Calculations on GaSiHS (Pnma) with HSE06 with spin-orbit coupling where it matters, at 300 K yield a density-of-states mass of the holes in HSE06 of 0.85 mₑ.
Calculations on VAgNaBr6 (C2) with r²SCAN+U+rVV10 yield a nearest neighbours (V–Br) of 2.46 Å, a nearest neighbours (Ag–Br) of 2.62 Å and a nearest neighbours (Na–Br) of 2.92 Å.
With r²SCAN+rVV10 with HSE06 band edges, we obtain for an Al atom occupying a Zn lattice site (Al_Zn) in SnZnAg2Te4 (I-4) a transition level above valence band (+1/0) of 0.87 eV and a transition level below conduction band (+1/0) of 0.01 eV.
With HISS, we obtain for CsCl-type RuV a volume of 13.0 Å³/atom. Experiment gives it a volume of 13.50 Å³/atom (diffraction).
With HSE06 + SOC, we obtain for BaCaTe4 (P4/nbm) a undoped conductivity over relaxation time (600 K) of 0.0045 ×10¹⁸ per Ω m s and a undoped conductivity over relaxation time (900 K) of 0.11 ×10¹⁸ per Ω m s.
With r²SCAN, we obtain for PuZrB4 (P6/mmm) a formation energy of -0.79 eV/atom.
With r²SCAN, we obtain for a (10-10)-oriented slab of GaZn2Y (approximately 7 Å thick, indexed in the ordered unit cell, with Dy on the outermost Y sites) a magnetic moment of 0.60 μB/atom.
With r²SCAN+rVV10, we obtain for C12H16MoO7P (P-1) an energy above hull of 272 meV/atom, a cohesive energy of 4.75 eV/atom and a density of 1.90 g/cm³.
Calculations on SiGe(001) contacted by Be4B with r²SCAN with HSE06 band edges (remark: this method failed its lab check) yield an electron barrier of 0.89 eV and a hole barrier of 0.15 eV.
Calculations on Al4Pt2Fe (R-3m) with r²SCAN yield a field gradient Vzz (Fe) of -4.91 ×10²¹ V/m² and a field gradient's asymmetry (Fe) of 0.17.
With GGA-PBEsol, we obtain for AlCu2Pt2 (I4/mmm) a density of states within about 0.2 eV of the Fermi level of 0.218 states/eV per atom, a shear modulus (Hill average) of 67.98 GPa, a Young's modulus (Hill average) of 183.4 GPa, an elastic constant C11 of 316.5 GPa, an elastic constant C12 of 128.0 GPa and an elastic constant C13 of 186.8 GPa.
Calculations on a vertical WSeS/WSSe heterostructure of monolayers with r²SCAN+rVV10 yield a binding energy of 17.81 meV/Å², a spacing of 3.514 Å and an interface dipole of 0.05 eV.
Calculations on In2CaI4 (C2/m) with HSE yield a calculated band gap of 2.86 eV.
With r²SCAN+rVV10 with HSE06 band edges, we obtain for a P-on-As antisite (P_As) in Ca8AsP3I4 (R-3m) (under the most favorable growth conditions for the defect) a formation energy with Fermi level at valence band top (charge 0) of 0.01 eV.
With HSE06 + SOC, we obtain for Cd4TeS3 (R3m) a undoped Seebeck coefficient with scattering by density of states (300 K) of -586 μV/K, a undoped Seebeck coefficient with scattering by density of states (600 K) of -313 μV/K and a undoped Seebeck coefficient with scattering by density of states (900 K) of -225 μV/K.
With r²SCAN with HSE06 band edges, we obtain for an O vacancy (V_O) in cuspidine-type Ga2Pr4O9 (4e Wyckoff site, (x, y, z) = (0.42, 0.0, 0.11)) (remark: further charges may be stable) a zero phonon line (hole capture at charge +1) of 3.46 eV, a relaxation energy (hole capture at charge +1) of 0.95 eV, a mean phonon energy (hole capture at charge +1) of 43 meV, a lower bound on the Huang Rhys factor (hole capture at charge +1) of 21.9, a classical barrier to nonradiative capture (hole capture at charge +1) of 1.68 eV and an emission peak if radiative (hole capture at charge +1) of 2.52 eV.